Calculated properties

Calculations on K2SnHfTe2Se2 (P2/m) with SevenNet-l3i5 (machine-learned potential) yield a compression modulus of 28 GPa. With DFT-PBEsol, we obtain for FeRh2Al (P4/mmm) (on the lattice of FeRh2In) an orbital contribution to the magnetic moment of the most magnetic element of 0.055 μB. Calculations on Cs2GeCl5I (I4mm) (+0.75% biaxial strain in the (110) plane) with DFT-r2SCAN yield a computed Eg of 1.50 eV. With HSEsol, we obtain for Ga6InAs5Sb2 (Imm2, orthorhombic) ((001) in-plane biaxial strain of +2%, no out-of-plane cell relaxation) a computed Eg of 0.35 eV. Calculations on Dion–Jacobson Ta2LaRbO7 with DFT-HSE06 yield a computed Eg of 3.85 eV. Experiment gives it an optical gap of 3.88 eV (roughly, at an unstated temperature, from a Tauc plot, on a powder). With DFT-r2SCAN, we obtain for Sn12MgLa4 (Im-3m, cubic) an elastic modulus c11 of 79.8 GPa, an elastic modulus c12 of 46.6 GPa and an elastic modulus c44 of 24.2 GPa. Calculations on Mg2NbZr3C2 (P-3m1, trigonal) (P3m1-ordered, unlike-pair fraction 0%) with DFT-r2SCAN yield a density of states within about 0.4 eV of the Fermi energy of 0.642 states/eV per atom and a relative energy vs. the P3m1 ordering with 17% heteroatomic pairs of 0.626 meV per atom. With DFT-r2SCAN, we obtain for Zn2Au3Mg (P4/mmm, tetragonal) an unscreened Drude plasma energy of 8.47 eV, a smallest principal value of unscreened ħω_p of 7.40 eV, a −Re(ε)/Im(ε) at a wavelength of 633 nm of 0.74, a solar-weighted absorptance of an optically thick sample of 18 %, a visible light transmittance of a 10 nm film of 17 % and a hyperbolic bandwidth of 0.00 eV. With DFT-r2SCAN, we obtain for Os4TaTi5 (P4/mmm, tetragonal) a nearest-neighbour Ti–Os distance of 2.65 Å and a nearest-neighbour Ti–Ta distance of 2.85 Å. With r²SCAN+rVV10, we obtain for ReLa7Br12 (R-3, rhombohedral) a density of states at the Fermi level with spin-orbit coupling of 0.18 per eV per atom. Calculations on PuCaTe2 (P-3m1, trigonal) with r²SCAN+rVV10 yield a spin polarisation of the current of -38 %. With r²SCAN+rVV10, we obtain for AlHgNaCl4 (P2_1/m, monoclinic) a formation energy relative to the convex hull of 78 meV per atom, a cohesion energy of 3.17 eV per atom, a crystallographic density Dx of 3.21 g/cm³ and an energy of formation including the spin-orbit interaction of -1.609 eV per atom.